Computed values

compound  space group  case  theory  remark  result  expt.
Zn3CuLa2Ge4  P-4m2, #115  -  r²SCAN  -  bulk modulus 85 GPa  -
GaCr4  I4/m, #87  -  r²SCAN  -  bulk modulus 107 GPa  -
Zn4Se3S  P-43m  -  r²SCAN  -  gap slope with pressure 61.6 meV/GPa; calculated gap slope with log volume -4.20 eV; calculated least direct gap slope with log volume -4.20 eV; hydrostatic bulk modulus 68.1 GPa  -
CsNH4O  C2/m, #12  -  r2SCAN+rVV10  -  energy above hull 24 meV/atom; cohesive energy 3.37 eV/atom; density 3.20 g/cm³  -
InPdAuLa  R3m, #160  -  r²SCAN  -  resistivity times mean free path, ρλ (in the basal plane) 11.21 10⁻¹⁶ Ω m²; resistivity times mean free path, ρλ (along c) 19.19 10⁻¹⁶ Ω m²  -
Tl2MgSiSe4  I-42m, #121  using the MgTl2SiTe4 cell parameters  r2SCAN0  -  calculated band gap 2.39 eV  -
VHfSi  P4/nmm, #129  -  r²SCAN  -  spin polarisation of the current, negative for the minority spin 0.00 %; lowest plasma frequency of any direction 2.83 eV; highest plasma frequency of any direction 4.23 eV; resistivity times mean free path 16.9 10⁻¹⁶ Ω m²; resistivity times mean free path, along the best axis 13.9 10⁻¹⁶ Ω m²; resistivity times mean free path, along the worst axis 29.4 10⁻¹⁶ Ω m²  -
InTeSe3  P21/m, #11  p-type carriers  r2SCAN + spin-orbit coupling  The undoped crystal's own electrons and holes change the coefficient by 10 μV/K or more up to 10²¹ per cm³ at 300 K, up to 10²¹ at 600 K and up to 10²¹ at 900 K, and the second set's often at heavier doping and lower temperature too. Those values hang on the overlap, and on giving electrons and holes the same relaxation time. r2SCAN can close a real gap. HSE06 gives these bands no gap  Seebeck coefficient at 300 K (doping 1e+18 per cm³) 4 μV/K; Seebeck coefficient at 300 K (doping 1e+19 per cm³) 4 μV/K; Seebeck coefficient at 300 K (doping 1e+20 per cm³) 7 μV/K; Seebeck coefficient at 300 K (doping 1e+21 per cm³) 21 μV/K  -
Ba8InGe2  C2/m  -  r²SCAN  -  elastic constant (C11) 26.9 GPa; elastic constant (C12) 11.0 GPa; elastic constant (C13) 10.3 GPa; elastic constant (C22) 32.3 GPa; elastic constant (C23) 10.7 GPa; elastic constant (C33) 27.0 GPa  -
monoclinic As2Se3  P21/c  -  r2SCAN+rVV10  -  energy of formation -0.14 eV per atom  formation enthalpy = -85.9 kJ/mol, or -0.178 eV per atom (at 298 K, by fluorine combustion calorimetry)
GeSiS3  P21/c, #14  P dopant on a Si site (P_Si)  r2SCAN+rVV10 with HSE06 band edges  -  zero phonon line (electron capture at charge 0) 1.65 eV; relaxation energy (electron capture at charge 0) 1.06 eV; mean phonon energy (electron capture at charge 0) 28 meV; lower bound on the Huang Rhys factor (electron capture at charge 0) 37.1; classical barrier to nonradiative capture (electron capture at charge 0) 0.08 eV; emission peak if radiative (electron capture at charge 0) 0.60 eV  -
CuPd2Fe  I4/mmm, #139  (1 0 0) surface plane, slab thickness = 7.8 Å  GGA-PBEsol  -  surface energy 2.06 J/m²  -
LuWN3  C2/c  -  HSE  -  calculated least direct gap 3.21 eV; calculated band gap with spin-orbit coupling 3.15 eV  -
Mg7Ag2Ga  P3m1  -  r²SCAN  -  resistivity times mean free path along worst axis 19.8 ×10⁻¹⁶ Ω m²  -
Sc2NiRhAl4  Amm2  -  r²SCAN  -  width of hyperbolic range 0.00 eV; mean interband ε2 from 800 to 2500 nm 32  -
orthorhombic As2SO6(001) with a rhombohedral RbTmS2(10-14) overlayer  -  -  r2SCAN+rVV10 with HSE06 band edges  4f levels left out  valence offset (film less substrate) 2.45 eV; conduction offset (film less substrate) -0.0901 eV  -